Calculations on Li2HfSe2S (space group Immm) with r2SCAN+rVV10 yield a mean atomic volume of 19.1 Å3/atom.
Calculations on orthorhombic ordered In0.25Ga0.75As (space group Amm2, #38) with PBEsol yield a mean atomic volume of 25.4 Å3/atom.
Calculations on TlNiP3O9 (space group R3) with r2SCAN+U yield a mean atomic volume of 15.3 Å3/atom.
Calculations on rhombohedral Sc2MnVO6 (space group R3, #146) with r2SCAN+rVV10 yield a mean atomic volume of 10.8 Å3/atom.
With r2SCAN, we obtain for monoclinic Ag5Ga (space group C2/m, #12) a mean atomic volume of 17.0 Å3/atom.
Calculations on cubic YAgCuIn (space group F-43m, #216) with WC yield a mean atomic volume of 19.0 Å3/atom.
Calculations on rhombohedral CoAgSn6 (space group R-3, #148) with r2SCAN yield a mean atomic volume of 24.3 Å3/atom.
With r2SCAN, we obtain for MnPd3Au2 (space group Cmmm) a mean atomic volume of 15.7 Å3/atom.
Calculations on triclinic C10H8N2S (space group P-1, #2) (at 1.5 GPa) with rVV10 yield a mean atomic volume of 9.3 Å3/atom. As measured, C10H8N2S (P-1) at ambient pressure has a volume of 10.49 Å³/atom (120 K, diffraction).
Calculations on monoclinic Cs4Ag2TaSbTe8 (space group C2, #5) with r2SCAN+rVV10 yield a mean atomic volume of 40.1 Å3/atom.
Calculations on awaruite (Ni3Fe) (+4.5% isotropic strain within the (111) plane) with r2SCAN yield a mean atomic volume of 11.6 Å3/atom. Experimentally, unstrained Ni3Fe (Pm-3m) has a volume of 11.14 Å³/atom (diffraction).
With BLYP, we obtain for tetragonal Ti2MoP2 (space group P4/mbm, #127) a mean atomic volume of 15.0 Å3/atom.